First-principles data

crystal  space group  case  theory  remark  result  experiment
Sc4BiSbTe2  P2/m  -  r2SCAN+rVV10  -  PDOS(EF) of tellurium 5p orbitals per eV per atom of Te 0.069  -
tetragonal BaZnGa₂Al  I4̄m2, No. 119  [001] axis strained uniaxially by +1%  PET-MAD-S 1.6 (machine-learned potential)  -  lowest optical phonon frequency at Γ (imaginary shown as negative) 64.57 cm^-1  -
trigonal SnW₂O₈  P3̄m1, No. 164  -  rev-vdW-DF2  -  formation energy per atom -2.04 eV per atom  -
cubic NaTl₂RhF₆  Fm3̄m, No. 225  -  r2SCAN meta-GGA  -  mean atomic volume 15.3 Å³/atom  volume = 15.49 Å³/atom (diffraction)
monoclinic BiAuO₂  P2₁/m, No. 11  -  r2SCAN meta-GGA  -  electron occupation of the 6s subshell per bismuth atom 1.8; occupied Bi 6s band center relative to the valence band maximum -9.08 eV; electron occupation of the 6p subshell per bismuth atom 1.4; occupied Bi 6p band center relative to the valence band maximum -4.25 eV; electron occupation of the 5d subshell per gold atom 9.5; occupied Au 5d band center relative to the valence band maximum -2.78 eV  -
monoclinic Ag₃VS₄  C2/c, No. 15  -  HSE06 hybrid DFT  -  calculated minimum direct band gap 1.60 eV; calculated energy gap including spin-orbit interaction 1.22 eV  -
orthorhombic Rb₃KNa₂Li₂Te₄  Fmm2, No. 42  -  r2SCAN meta-GGA  -  electron band mass 0.25 m0  -
tetragonal SrRu₂As₂  I4/mmm, No. 139  -  r2SCAN meta-GGA  -  calculated energy band gap 0.00 eV  band gap = 0 eV (a metal, no gap)
monoclinic Mg₃RhGa₃  C2/m, No. 12  -  r2SCAN meta-GGA  -  bandwidth of hyperbolic dispersion 0.00 eV; interband ε2 averaged over 800–2500 nm 43  -
tetragonal Ti₂Pt₂Pd₂InAl  P4̄m2, No. 115  -  MACE-MPA-0 (machine-learned potential)  doubtful: it relaxed to a cell whose proportions differ from the given one's by over 8%  lowest optical phonon frequency at Γ (imaginary shown as negative) 60.60 cm^-1  -
rhombohedral BiInSe₂  R3m, No. 160  -  r2SCAN+rVV10  -  energy above the ground-state hull 115 meV per atom; cohesive energy per atom 3.05 eV per atom; theoretical density 6.84 g/cm^3; spin-orbit-corrected formation energy per atom -0.344 eV per atom  -
ZnSi0.75Ge0.25N2  Pna21  random alloy  r2SCAN meta-GGA  -  E_mix 5.4 meV per atom; alloy interaction parameter 0.115 eV per shared site; theoretical density 5.23 g/cm^3; excess volume relative to Vegard's law 0.0 %  -
triclinic Mn₃Cr₃Nb₂O₁₆  P1, No. 1  -  HSE06 hybrid DFT  -  max. abs. magnetic moment per Mn atom (within atomic spheres) 2.72 Bohr magnetons; max. abs. magnetic moment per Cr atom (within atomic spheres) 2.42 Bohr magnetons; max. abs. magnetic moment per O atom (within atomic spheres) 0.10 Bohr magnetons  -
1T-titanium disulfide  -  negative charge carriers (e⁻)  r2SCAN with spin–orbit coupling  The undoped crystal's own electrons and holes change the coefficient by 10 μV/K or more up to 10¹⁹ per cm³ at 300 K, up to 10²⁰ at 600 K and up to 10²¹ at 900 K, and the second set's often at heavier doping and lower temperature too. Those values, of which some even have their sign reversed, hang on the gap, and on giving electrons and holes the same relaxation time. r2SCAN usually makes a gap too narrow. HSE06 gives these bands a gap of 0.57 eV  maximum power factor per unit relaxation time (PF/τ) at room temperature 18 ×10¹⁰ W/(m K² s); maximum power factor per unit relaxation time (PF/τ) at 600 K 56 ×10¹⁰ W/(m K² s); maximum power factor per unit relaxation time (PF/τ) at 900 K 86 ×10¹⁰ W/(m K² s)  -
monoclinic SrAu₄S₃  C2/m, No. 12  -  r2SCAN meta-GGA  -  mean atomic volume 25.1 Å³/atom  -
Fe₀.₆₈W₀.₁₂Hf₀.₁₁P₀.₀₉ glass  -  -  r2SCAN meta-GGA  a learned potential made the glass; this method failed its lab check  κL(300 K) 0.56 W/mK  -
cubic AuCu₄Ag  F4̄3m, No. 216  same cell size and shape as AuCu₄In  PET-OMat-S (machine-learned potential)  -  lowest optical phonon frequency at Γ (imaginary shown as negative) 49.36 cm^-1  -
orthorhombic SrCa₂Ga  Cmcm, No. 63  -  r2SCAN meta-GGA  -  average volume of strontium atoms by Bader partitioning 28.0 Å^3; average volume of calcium atoms by Bader partitioning 24.9 Å^3; average volume of gallium atoms by Bader partitioning 63.9 Å^3  -
Y2Rh2In  C2/c  -  r2SCAN meta-GGA  -  ε2 at 0.5 eV excluding the intraband (Drude) term 74; ε2 at 0.75 eV excluding the intraband (Drude) term 45; ε2 at 1 eV excluding the intraband (Drude) term 32; ε2 at 1.25 eV excluding the intraband (Drude) term 25; ε2 at 1.5 eV excluding the intraband (Drude) term 23; ε2 at 2 eV excluding the intraband (Drude) term 17  -
Cu2CrS4  P-42m  -  r2SCAN+rVV10 and r2SCAN  -  Fröhlich coupling constant α for electrons 0.260; polaronic binding energy of a conduction electron 10 meV; electron-polaron mass m_pol 2.3 m0; Fröhlich polaron coupling constant for holes 0.198; binding energy E_pol of a hole polaron 7.4 meV; polaronic hole mass 0.84 m0  -
HfRhIrAl  I-4m2  -  r2SCAN meta-GGA  -  real part of the dielectric constant at a wavelength of 633 nm 9.9; Im(ε) at 633 nm 18  -
SrPd3Ga2  P6/mmm  -  r2SCAN meta-GGA  -  plasma energy 4.90 eV; √⟨v_F²⟩ 9.62 ×10⁵ m/s; electrical resistivity times electron MFP 22.0 ×10⁻¹⁶ Ω m²; ħω_p,min 2.37 eV; ħω_p (max) 7.80 eV; electrical resistivity times electron mean free path (ρ·λ) for transport along the best axis 9.38 ×10⁻¹⁶ Ω m²  -
monoclinic antimony arsenide  C2/m, No. 12  -  r2SCAN+rVV10  -  calculated energy band gap 0.00 eV  SbAs (R3m): band gap = 0 eV (metallic, no gap)
BaMgF4  Cmc21  -  HSE06+D3  -  calculated minimum direct band gap 9.43 eV  optical gap = 9.5 eV (absorption onset from transmission and excitation spectra)
triclinic C₁₂H₁₄CdN₄O₆  P1̄, No. 2  -  r2SCAN+rVV10  -  energy above the ground-state hull 175 meV per atom; cohesive energy per atom 4.82 eV per atom; theoretical density 1.99 g/cm^3  -
tetragonal NaGaPo₂  I4/mcm, No. 140  -  r2SCAN+rVV10  -  principal EFG component Vzz at the Po site -80.5 ×10²¹ V/m²; EFG asymmetry parameter η at the Po site 0.32  -
tetragonal Er₂P₃N₇  P4̄2₁m, No. 113  -  HSE06 hybrid DFT  4f levels left out  calculated minimum direct band gap 5.27 eV  -
orthorhombic VWO₄  Pbcn, No. 60  -  r2SCAN+U  -  theoretical density 7.79 g/cm^3  -
InSe(0001) (P6₃/mmc) grown on WS₂(0001) (P6₃/mmc)  -  -  r2SCAN+rVV10  -  W_sep 0.24 J m-2; shortest interatomic distance across the interface 3.45 angstrom; interfacial dipole 0.07 eV  -
rhombohedral In₃GaTe₂Se₂  R3m, No. 160  -  r2SCAN+D3(BJ)  -  orientationally averaged effective hole mass (harmonic average) 0.258 m0  -
monoclinic Cr₂ZrS₄  C2/m, No. 12  -  r2SCAN meta-GGA  -  average vibrational frequency of the chromium atoms 204 cm^-1; average vibrational frequency of the zirconium atoms 152 cm^-1; average vibrational frequency of the sulfur atoms 248 cm^-1  -
monoclinic BiSbAlS₄Br  Cm, No. 8  -2.4% (001) biaxial strain  r2SCAN+D3(BJ)  -  distance from aluminum to the furthest atom in its first coordination sphere 2.457 angstrom; strain along the (001) plane normal 3.104 %  -